Computed values

| formula | space group | system | theory | remark | result | experiment |
|---|---|---|---|---|---|---|
| Ni2Se2BrCl | Pmm2, No. 25 | - | r²SCAN+rVV10 | - | volumetric mass density 5.38 g/cm^3; signed distance to the hull of all other phases (positive above) 109 meV per atom; cohesive energy Ec 3.52 eV per atom; total density of states (TDOS) at EF 0.35 per eV per atom | - |
| TaP | P-6m2, No. 187 | - | PBEsol | doubtful | 300 K lattice-scattering resistivity in the basal plane 25.27 μΩ cm; c-axis resistivity due to electron-phonon scattering at 300 K 11.65 μΩ cm; λe-ph 0.072; mean free path of electrons at 300 K 29.32 nm | TaP (I41md): resistivity = 77.98 μΩ cm (single crystal, in the basal plane, 300 K, dc transport in a PPMS) |
| Co3Pt2Ni3 | P-4m2, No. 115 | -2% biaxial strain in the (001) plane | PBEsol | doubtful | elastic strain energy 9.265 meV per atom | - |
| CsLiZnSe2 | I-4m2, No. 119 | - | r²SCAN+rVV10 | - | atomic volume 25.3 Å^3/atom | - |
| NaSiO(OH)3 | R3 | - | r²SCAN+rVV10 | - | volumetric mass density 2.06 g/cm^3; signed distance to the hull of all other phases (positive above) 37 meV per atom; cohesive energy Ec 4.59 eV per atom | - |
| TlInCl2 | Fm-3m, No. 225 | - | r²SCAN+rVV10 | - | volumetric mass density 5.98 g/cm^3; signed distance to the hull of all other phases (positive above) 50 meV per atom; cohesive energy Ec 2.99 eV per atom | - |
| AgH2F4 | P21/c, No. 14 | - | r2SCAN | - | atomic volume 10.7 Å^3/atom | - |
| ordered MoSe1.5S0.5 | P3m1, No. 156 | gap: HSE06, wavelength: 589, thickness: 500 | an independent-particle absorption spectrum (r²SCAN+rVV10, shifted to HSE06's gap) | - | calculated blueshift of the optical absorption onset from the electronic band gap 0.65 eV; difference in optical absorption threshold between polarizations 0.60 eV; linear absorption coefficient at a wavelength of 589 nm 13.62 per μm; maximum theoretical power conversion efficiency (PCE) of a solar absorber layer 500 nm thick 16.6 %; index of refraction n for 589 nm light 4.42; Δn at 589 nm 1.453 | - |
| Na2Re3O9 | P-3m1, No. 164 | - | r2SCAN | - | volumetric mass density 7.51 g/cm^3; signed distance to the hull of all other phases (positive above) 25 meV per atom; cohesive energy Ec 5.45 eV per atom; total density of states (TDOS) at EF 0.27 per eV per atom | - |
| 2H-Ge | - | - | PBEsol | - | bulk elastic modulus 66 GPa | Ge (4-coordinated, Fd-3m): bulk modulus = 75 GPa |
| Zr3AlC | Cmcm, No. 63 | - | r²SCAN, from the optical spectrum | - | conduction-electron plasma energy 3.73 eV | - |
| Li2PdTeO6 | R3, No. 146 | - | DD-r²SCANH with spin-orbit coupling | - | calculated energy band gap 4.29 eV | - |
| SbAs | R3m, No. 160 | - | r²SCAN+rVV10 | - | solar absorptance of a flat surface 36 %; localised surface plasmon Q factor (−ε1/ε2) for 633 nm light 0.00; R at 633 nm 63 %; visible light transmittance of a film 10 nm thick 10 %; reflectance difference between polarizations at 633 nm 11 points; average interband ε2 from 800 to 2500 nm 48.7 | - |
| La6Mg22Al | Fm-3m, No. 225 | - | r2SCAN | - | atomic volume 26.4 Å^3/atom | - |
| TaZrC2 | I41/amd, No. 141 | - | LDA | - | calculated energy band gap 0.00 eV | - |
| purple plague (AuAl2) | Fm-3m, No. 225 | - | PET-OMAD-S (machine-learned potential) | - | polycrystalline longitudinal elastic wave velocity vl 4.414 km/s; transverse acoustic velocity vT in polycrystalline form 2.171 km/s; Debye temperature derived from elastic moduli 276.7 K | Debye temperature = 297 K (CaF2 type, calorimetric, from 1.4-4.2 K heat capacity, low-temperature calorimetry) |